Simulation summary

| crystal | space group | system | theory | result | experiment |
|---|---|---|---|---|---|
| LiNdOSe | P4/nmm, tetragonal | - | r2SCAN | nearest neighbours (Nd–O) 2.34 Å; nearest neighbours (Li–Se) 2.55 Å | - |
| AgCd₂AlSe₄ | I4̄2m, tetragonal | - | r²SCAN + SOC | undoped conductivity over relaxation time (a, 900 K) 0.0033 ×10¹⁸ per Ω m s; undoped conductivity over relaxation time (c, 900 K) 0.0033 ×10¹⁸ per Ω m s | - |
| tetragonal perovskite BaTiO₃ | - | -0.8% (110) biaxial strain | r2SCAN | lowest optical phonon at the zone centre (negative if imaginary) -122.1 cm⁻¹; mean electronic relative permittivity 5.527; long-wavelength refractive index (mean over directions) 2.351 | unstrained BaTiO3 (P4mm): refractive index = 2.4 (average); unstrained BaTiO3 (tetragonal perovskite, P4mm): electronic permittivity = 5.3 (single crystal, ellipsometry) |
| ordered KAsSe₁.₅S₀.₅ | P1, triclinic | - | r²SCAN+rVV10 | energy above hull 27 meV/atom; cohesive energy 3.10 eV/atom; density 3.48 g/cm³ | - |
| BSF | Amm2, orthorhombic | - | N12 | computed widest gap near the Fermi level 2.727 eV; computed gap between filled and empty levels 2.727 eV | - |
| Cu3P2S8 | P-3m1 | - | HSE06 | electronic permittivity 6.18; refractive index 2.49; birefringence 0.255; reflectance below the gap 0.182; electronic polarisability 41.1 Å³ per formula unit | - |
| RbLiPdF₆ | P312, trigonal | - | HSE06 | computed least direct gap 4.64 eV; computed band gap with spin-orbit coupling 4.55 eV | - |
| ScZr₂In | P4/mmm, tetragonal | - | r2SCAN | shear modulus 41 GPa; Young's modulus 106 GPa | - |
| Zn(N₃)₂ | C2, monoclinic | - | r²SCANh | net moment 0.00 μB/atom | - |
| Ca₄Bi₂Te | I4̄2d, tetragonal | p-type conduction | HSE06 + SOC | Seebeck coefficient at 600 K (doping 1e+18 per cm³) 448 μV/K; Seebeck coefficient at 600 K (doping 1e+19 per cm³) 262 μV/K; Seebeck coefficient at 600 K (doping 1e+20 per cm³) 119 μV/K | - |
| Zr4CoPt | P4/mcc | - | r2SCAN | elastic constant (C11) 169 GPa; elastic constant (C12) 132 GPa; elastic constant (C13) 64.5 GPa; elastic constant (C33) 181 GPa; elastic constant (C44) 33.5 GPa; elastic constant (C66) 25.3 GPa | - |
| MgRuIrSb | F4̄3m, cubic | - | r2SCAN | plasma frequency 2.29 eV; rms Fermi velocity 3.21 ×10⁵ m/s; resistivity times mean free path 35.3 ×10⁻¹⁶ Ω m² | - |
| PbFeCr₂F₈ | P1̄, triclinic | - | r²SCAN+U | electrons per atom (filled shells, Pb 6s) 1.9; band centre from the valence band top (filled shells, Pb 6s) -6.81 eV; electrons per atom (filled shells, Pb 6p) 0.6; band centre from the valence band top (filled shells, Pb 6p) -5.99 eV; electrons per atom (filled shells, Fe 3d) 6.1; band centre from the valence band top (filled shells, Fe 3d) -3.65 eV | - |
| La₄Rh₃Cu | Pmm2, orthorhombic | - | r2SCAN | unscreened plasma energy of free electrons 3.87 eV; least unscreened plasma energy over polarisations 3.50 eV; lowest plasmon 10.35 eV; sunlight absorbed by an opaque piece 43 %; daylight through a 10 nm film 21 %; width of hyperbolic range 0.00 eV | - |
| W₄Ru₅Ag | C2/m, monoclinic | constrained to the Nb₄Ru₅Ag lattice | HISS | density of states within about 0.2 eV of the Fermi level 0.373 states/eV per atom | - |
| MgLa2Cu2 | P4/mbm | - | r2SCAN | energy of formation -0.19 eV/atom | - |
| orthorhombic Ca₃Mn₂O₇ | Cmc2₁, orthorhombic | - | r²SCAN+U | highest mode slope 8.8 cm-1/GPa; highest mode Gruneisen parameter 1.84; least Gruneisen parameter of modes from 50 cm-1 -0.1; bulk modulus 164 GPa | - |
| LaCrIrO₆ | P3̄1c, trigonal | - | r²SCAN+U | electron mass (in the ab plane) 3.6 m_e | - |
| Ni₃Sn₄ | R3̄m, rhombohedral | 119Sn Mössbauer effect | r2SCAN | mean isomer shift against CaSnO3 or SnO2 1.90 mm/s | - |
| CaPb2O2Cl2 | C2/m | - | r²SCAN+rVV10 | elastic constant (C46) -2.6 GPa | - |
| La₂NiZnC | P4/mmm, tetragonal | - | r2SCAN | mean Bader charge (La) 1.36 e; mean Bader charge (Ni) -0.23 e; mean Bader charge (Zn) -1.05 e; mean Bader charge (C) -1.44 e | - |
| Sc₃Au₄Si₂ | C2/m, monoclinic | - | r2SCAN | mean interband ε2 from 800 to 2500 nm 36 | - |
| La₆Sb₃AsP₂ | C2/m, monoclinic | - | r²SCAN+rVV10 | plasma frequency 1.02 eV; rms Fermi velocity 4.11 ×10⁵ m/s; resistivity times mean free path 202 ×10⁻¹⁶ Ω m²; lowest plasma frequency 0.95 eV; highest plasma frequency 1.07 eV; resistivity times mean free path along best axis 186 ×10⁻¹⁶ Ω m² | - |
| CrW2CN2 | C2 | at 5 GPa | PET-OMat-S (machine-learned potential) | lowest optical phonon at the zone centre (negative if imaginary) 216.8 cm⁻¹ | - |